PET-MAD-S 1.6+D3(BJ) (machine-learned potential) run on Bi2OS2 (P4/nmm), (001) plane strained biaxially by -2.25% finished: volume per atom = 21.1 Å³/atom
r²SCAN run on Ca4PbTi3O12 (P21) finished: volume per atom = 11.8 Å³/atom
GGA-PBEsol run on CaCu5 (P6/mmm) finished: volume per atom = 14.5 Å³/atom
PET-MAD-S 1.6 (machine-learned potential) run on CaHfSb2 (Cm) finished: volume per atom = 28.2 Å³/atom
r²SCAN run on MgInZrN3 (Pmma) finished: volume per atom = 11.8 Å³/atom
MACE-MPA-0 (machine-learned potential) run on NaCl-type plutonium arsenide finished: volume per atom = 25.2 Å³/atom
rigid-ion Morse (force field) run on SrMg4O5 (C2/m) finished: volume per atom = 11.3 Å³/atom
r²SCAN run on SrCa2AsN (P4/mmm) finished: volume per atom = 23.0 Å³/atom
r²SCAN+rVV10 run on CaC2S2O6F6 (R-3) finished: volume per atom = 14.5 Å³/atom
r²SCAN run on SrHg4F10 (I4/m) finished: volume per atom = 14.6 Å³/atom
r²SCAN+rVV10 run on nickel monoboride (NiB) (Pnma) finished: volume per atom = 7.9 Å³/atom; vs lab value: NiB (Cmcm): volume 8.02 Å³/atom (diffraction)
HSE run on indium(I) chloride (InCl) (Fm-3m) finished: volume per atom = 33.8 Å³/atom; vs lab value: InCl (P213): volume 29.56 Å³/atom (diffraction)
BEEF-vdW run on niobium diboride (NbB2) (Pmmn) finished: volume per atom = 10.6 Å³/atom
r²SCAN run on NiGaSn (F-43m) finished: volume per atom = 17.2 Å³/atom
GGA-PBEsol run on MgAgCd2Te4 (Ama2) finished: volume per atom = 32.9 Å³/atom
r²SCAN+rVV10 run on C4H20N18O2 (P-1) finished: volume per atom = 8.2 Å³/atom
LDA run on MgTiPt6 (P4/mmm) finished: volume per atom = 14.5 Å³/atom
r²SCAN run on NbMoNi6 (P-3m1), superlattice with 2/2 periodicity finished: volume per atom = 11.8 Å³/atom
PET-MAD-S 1.6+D3(BJ) (machine-learned potential) run on I4Br3F (Imm2) finished: volume per atom = 35.9 Å³/atom
LDA run on K2CuIn3Se6 (C2/c) finished: volume per atom = 27.4 Å³/atom; vs lab value: volume 28.88 Å³/atom (293 K, diffraction)
r²SCAN+rVV10 run on Tl2CuVS4 (Fddd) finished: volume per atom = 23.9 Å³/atom
r²SCAN run on LaScTcO6 (C2) finished: volume per atom = 13.4 Å³/atom
MACE-MPA-0+D3(BJ) (machine-learned potential) run on germanium(IV) bromide (GeBr4) (I-42m), at p = 1.5 GPa finished: volume per atom = 31.6 Å³/atom; vs lab value: GeBr4 (P21/c) at ambient pressure: volume 34.68 Å³/atom (93 K, diffraction)
HSE run on half-Heusler HfRhSb finished: volume per atom = 20.3 Å³/atom
r²SCAN run on FeIrS4 (P21/c) finished: volume per atom = 14.3 Å³/atom
optB88-vdW run on B2 AlPt finished: volume per atom = 14.8 Å³/atom
PET-OMAD-S+D3(BJ) (machine-learned potential) run on CaZnSiGeN4 (I-4), (001) plane strained biaxially by +1% finished: volume per atom = 11.5 Å³/atom
r²SCAN+D4 run on Ta5C4S2 (R-3m) finished: volume per atom = 13.2 Å³/atom
r²SCAN run on Ba4Pd3Ga (Pmm2) finished: volume per atom = 32.3 Å³/atom
r²SCAN run on Zr3Fe3GaGe2 (P-62m) finished: volume per atom = 16.4 Å³/atom
r²SCAN+U+rVV10 run on KCu2CrCl8 (P-1) finished: volume per atom = 24.0 Å³/atom
r²SCAN+rVV10 run on C14H10BrNS (P-1) finished: volume per atom = 10.7 Å³/atom